First-principles data

formula & space group & case & theory & cell volume per atom [Å^3/atom] & experimental value \\
\hline
MnPtAl & P-62m & - & DFT-r2SCAN & 15.2 & - \\
C34H38N4O2 & P-1 & - & r2SCAN+rVV10 & 8.6 & - \\
TaNbCu3Ti3 & P4mm & - & DFT-PBEsol & 14.9 & - \\
Hf2(CN2)N2 & P-3m1 & - & DFT-r2SCAN & 12.3 & - \\
CsTeCl6 & R-3m & - & r2SCAN+rVV10 & 31.9 & - \\
Au3GeSb2 & I4/mmm & - & DFT-r2SCAN & 22.2 & - \\
stannite Cu2CdSnS4 & I-42m & - & PBE0 & 21.5 & - \\
SrAg4 & I4/mmm & -1.6% equibiaxial strain in (100) & PET-MAD-S 1.6 (machine-learned potential) & 22.9 & - \\
V7Li & I4/mmm & - & DFT-r2SCAN & 13.3 & - \\
Ra2SrIrO6 & Fm-3m & - & DFT-r2SCAN & 16.2 & - \\
KAg2BiS3 & P-1 & - & r2SCAN+rVV10 & 24.6 & - \\
ordered CaS0.5Se0.5 & R-3m & - & PET-OMAD-S (machine-learned potential) & 23.7 & - \\
BaNiRuGe2 & F222 & - & DFT (LDA) & 19.3 & - \\
HfNi2B2 & I4/mmm & - & r2SCAN+rVV10 & 10.0 & - \\
Rb3CaNp2O9 & P3m1 & - & r2SCAN+U & 16.1 & - \\
MgSiO3 & Cc & - & DFT-r2SCAN & 13.5 & MgSiO3 (Pbca): volume 10.41 Å³/atom (diffraction) \\
alpha-Ti2Se & - & - & r2SCAN+rVV10 & 16.1 & volume 16.46 Å³/atom (diffraction) \\
LaCu2AsP & Cmmm & - & DFT-PBEsol & 17.3 & - \\
Sr2MgIn3 & Fmmm & - & DFT-r2SCAN & 30.3 & - \\
Zr6IrBiSb & P-62c & - & PET-OMat-S (machine-learned potential) & 22.4 & - \\
KCuPO4·H2O & P2_1/c & - & r2SCAN+U & 12.0 & volume 11.99 Å³/atom (diffraction) \\
Cr3CP & Cmcm & - & DFT-r2SCAN & 11.3 & - \\
EuCu4P3 & P4/mmm & - & DFT-r2SCAN & 14.9 & volume 15.31 Å³/atom (293 K, diffraction) \\
BiAuBr6 & P-1 & - & r2SCAN+rVV10 & 31.1 & volume 31.30 Å³/atom (diffraction) \\